Laboratory data

compound & method & conventional cell volume [Å³] \\
\hline
Ba5Eu8Zn4O21 (I4/m, Z = 2, diffraction) & experiment & 1127 \\
Gd3CCl3 (I4132, 56 atoms per cell, diffraction) & experiment & 1237 \\
Lu2SnC (211 MAX phase, P63/mmc, Z = 2) & experiment & 162.1 \\
RbC4N5 (P21/c, 40 atoms per cell, 100 K, diffraction) & experiment & 672.3 \\
CuCrS2 (layered rhombohedral, ordered, R3m, hexagonal axes, 12 atoms per cell, hexagonal setting, powder X-ray diffraction) & experiment & 196 \\
AgTlTe2 (I-4m2, Z = 2, 298 K) & experiment & 233.9 \\
La5Sn3I (P63/mcm, 18 atoms per cell, diffraction) & experiment & 566.2 \\
EuB6 (CaB6 type, Pm-3m, Z = 1) & experiment & 73.14 \\
(NbSe4)2I ((TaSe4)2I type, I422, 44 atoms per cell, single crystal, X-ray diffraction) & experiment & 1159 \\
KPrO2 (α-NaFeO2 type, R-3m, hexagonal axes, 12 atoms per cell) & experiment & 214 \\
Na5CoO4 (Pbca, 80 atoms per cell, diffraction) & experiment & 1120 \\
TaNiTe5 (Cmcm, 28 atoms per cell, X-ray diffraction) & experiment & 731.5 \\
LiZr2(PO4)3 (α, Nasicon type, R-3c, hexagonal axes, 108 atoms per cell, 673 K, neutron powder diffraction) & experiment & 1510 \\
FeF2 (rutile, P42/mnm, 6 atoms per cell, single crystal, 298 K, single-crystal X-ray diffraction) & experiment & 72.96 \\
Gd2Zn17 (R-3m, hexagonal axes, Z = 3, diffraction) & experiment & 923 \\
Li2Te (Fm-3m, 12 atoms per cell) & experiment & 276.8 \\